two-layer pseudowollastonite (CaSiO3): theory against experiment

Density: calculated: r²SCANh 2.94 g/cm³; HSE06 hybrid DFT 2.9 g/cm³; r²SCAN+rVV10 2.96 g/cm³; r2SCAN meta-GGA 2.92 g/cm³; SCAN 2.95 g/cm³; r²SCAN0 2.96 g/cm³ | expt.: 2.9 g/cm³ (pseudowollastonite); 2.899 g/cm³ (pseudowollastonite, 298 K, X-ray); 2.905 g/cm³ (α, pseudowollastonite)
Heat capacity at 300 K: calculated: r²SCAN, quasi-harmonic to first order, at constant pressure, with the electrons' part, if any 87.5 J/(K mol CaSiO3) | expt.: 20.669 cal/(mol K) (heat capacity, pseudowollastonite, 298 K)
Volume: calculated: MACE-MPA-0 (machine-learned potential) 13.76 Å³/atom; DFT (PBEsol) 13.12 Å³/atom; SCAN 13.09 Å³/atom; r²SCAN+rVV10 13.04 Å³/atom; PET-MAD-S 1.6+D3(BJ) (machine-learned potential) 13.06 Å³/atom; HSE06 hybrid DFT 13.31 Å³/atom; r²SCAN0 13.05 Å³/atom; r2SCAN meta-GGA 13.2 Å³/atom; r²SCANh 13.14 Å³/atom; rigid-ion Morse (force field) 13.45 Å³/atom | expt.: 13.27 Å³/atom (diffraction)